- Cr₆Ru in R3̄m, No. 166: r2SCAN net magnetic moment 0.00 μB per atom
- Ti₄Ni₄Ge₇ in I4/mmm, No. 139: r2SCAN volume 14.0 Å³ per atom
- BaNi3Cu2 in P6/mmm: r2SCAN electrons per atom (filled shells, Ba 5p) 6.0, band centre from the Fermi level (filled shells, Ba 5p) -12.97 eV, electrons per atom (filled shells, Ni 3d) 9.0, band centre from the Fermi level (filled shells, Ni 3d) -1.35 eV, electrons per atom (filled shells, Cu 3d) 9.8, band centre from the Fermi level (filled shells, Cu 3d) -2.95 eV
- CsUF₆ in R3̄, No. 148: HSE06 formation energy -3.74 eV per atom [observed: formation enthalpy = -2739 kJ/mol (298.15 K, solution calorimetry)]